Compound  Symmetry  Functional  Constant-volume heat capacity at 50 K [J/(mol K)]  Constant-volume heat capacity at 100 K [J/(mol K)]  Constant-volume heat capacity at 200 K [J/(mol K)]  Constant-volume heat capacity at 298 K [J/(mol K)]  Constant-volume heat capacity at 600 K [J/(mol K)]  Constant-volume heat capacity at 1000 K [J/(mol K)]  expt.
CsTbCdSe3  Cmcm  r2SCAN+rVV10  75.0  118.8  140.4  145.2  148.8  149.4  -
Rh2O3(II)-type diiron trioxide (Fe2O3)  Pbcn  r2SCAN+U  8.0  32.5  74.5  96.0  116.0  121.5  Fe2O3 (R-3c): heat capacity = 103.9 J/(mol K) (298.15 K, evaluated compilation)
K2Li14Pb3O14  Immm  DFT-r2SCAN  86  228  482  624  762  802  -
KBaB5O9  P2_1/c  DFT-r2SCAN  43  96  168  224  322  366  -
Sr2GaTaO6 (strontium gallium tantalate)  I4/m  DFT-r2SCAN  37  96  166  199  234  243  -
Rb2LiVO4  Cmc21  DFT-r2SCAN  52.0  89.6  132.8  156.0  184.8  193.6  -
Ag2FeGaO4  P-3m1  r2SCAN+U  33.6  73.6  130.4  160.0  188.0  195.2  -
Mn2Mo3O8  P63mc  r2SCAN+U  25  84  186  242  299  315  -
Ca5Ge3O11  P-1  DFT-r2SCAN  55  160  296  365  439  460  -
NASICON-type MnTi4(PO4)6  -  r2SCAN+U  77  217  430  564  749  822  -
CaMnSn  P4/nmm  DFT-r2SCAN  25.8  53.4  68.4  71.7  74.1  74.7  -
Dy3TaO7  C2221  DFT-r2SCAN  44  101  178  217  256  267  -